| formula | symmetry | system | measured | functional | remark | result |
|---|---|---|---|---|---|---|
| OsIr7Al8 | Pm-3m | - | - | r2SCAN | - | volume 13.4 Å³/atom |
| TaMoN | P3m1 | - | - | PET-OMat-S (machine-learned potential) | - | bulk modulus 247 GPa |
| RbCrZrF7 | Amm2 | - | - | r2SCAN+U | - | volume 15.4 Å³/atom |
| CsGaO2 | C2/c | - | - | r2SCAN | without LO-TO splitting | top optical phonon 659 cm-1 |
| MnCo2Ge2 | P-3m1 | - | - | r2SCAN | - | density 7.91 g/cm³; cohesive energy 4.17 eV/atom; states at Fermi level 0.50 per eV per atom |
| Fr2CdSnTe4 | I-42m | - | - | HSE06 | - | computed band gap 1.59 eV |
| zinc-blende CdS | F-43m | at 4 GPa | CdS (P63mc) at ambient pressure: hole mobility 0.005 m²/(V s), or 50 cm²/(V s) (300 K, pure); CdS (sphalerite, F-43m) at ambient pressure: electron mobility 20 cm²/(V s) | PBEsol on HSE06 bands+SOC | - | electron mobility at 300 K (mean over directions) 376.6 cm²/(V s); hole mobility at 300 K (mean over directions) 34.79 cm²/(V s) |
| B1 ZrN | - | - | volume 11.99 Å³/atom (diffraction) | r2SCAN | - | volume 12.1 Å³/atom |
| NiScAsO6 | P312 | element: Li | - | r2SCAN+U | - | mean binding energy of Li in the voids 3.08 eV per atom; mean voltage on filling with Li 3.08 V; swelling on filling with Li 4.7 %; Li atoms taken up per formula unit 1; energy above rivals once filled with Li 131 meV per atom |
| ErNb4C5 | P63/mmc | - | - | r2SCAN | - | energy of formation -0.59 eV/atom |
| ordered MgNiGa1.5Al0.5 | Cm | - | - | r2SCAN | - | phonon-limited resistivity at 300 K along the best direction in r2SCAN 8.71 μΩ cm; ratio of the highest to the lowest resistivity by direction in r2SCAN 2.2; phonon-limited resistivity at 77 K by Ziman's formula in r2SCAN 1.58 μΩ cm; rise of the phonon-limited resistivity with temperature at 300 K in r2SCAN 0.368 % per K; Drude lifetime of the electrons at 300 K in r2SCAN 13.5 fs; plasma energy in r2SCAN 5.80 eV |
| ScMg5Pt6Sn3 | P3m1 | - | - | PBE | - | energy of formation -0.79 eV/atom |
| NaNiO2 | C2/c | - | NaNiO2 (monoclinic low-temperature form, C2/m): density 4.72 g/cm³ | r2SCAN+U | - | density 4.83 g/cm³; energy above competing phases 15 meV/atom |
| ordered W0.5Mo0.5S1.5Se0.5 | Cm | free-standing 2D crystal, 2 ML | - | r2SCAN+D3(BJ) | - | cleavage energy 0.48 J/m2 |
| Mo3S4Br4 | R3m | - | - | HSE06 | - | computed band gap 2.22 eV |
| CsCl-type TiRu | - | - | formation enthalpy -154 kJ/mol (calorimetry) | LDA | - | energy of formation -0.76 eV/atom |
| GaBAsSb | R3m | - | - | PBEsol | - | volume 20.2 Å³/atom |
| TeO2 | Pna21 | - | TeO2 (P41212): optical gap 3.5 eV | DD-r2SCANH with spin-orbit coupling | - | computed band gap 5.46 eV |
| Li2CN2 | I4/mmm | - | volume 11.78 Å³/atom (diffraction) | PET-MAD-S 1.6 (machine-learned potential) | - | volume 11.7 Å³/atom |
| Bi2CdTiO6 | R3 | - | - | HSE06 | - | computed band gap 3.94 eV |
| NaLaSnSe4 | P21 | - | - | r2SCAN | - | computed least direct gap 2.18 eV |
| NaBiTi2O6 | Cmc21 | - | - | r2SCAN+rVV10 | - | shear modulus 46 GPa; Young's modulus 116 GPa |
| HfTaN2 | P-6m2 | - | - | r2SCAN | - | density of states within about 0.2 eV of the Fermi level 0.316 states/eV per atom |
| Co2Al3F15 | P2 | double counting: following, kelvin: 600 | - | PBEsol+DMFT at 600 K, paramagnetic | - | paramagnet's gap by DMFT 3.9 eV; paramagnet's largest lasting local moment along one axis by DMFT 3.8 μB; largest instantaneous local moment along one axis by DMFT 3.82 μB |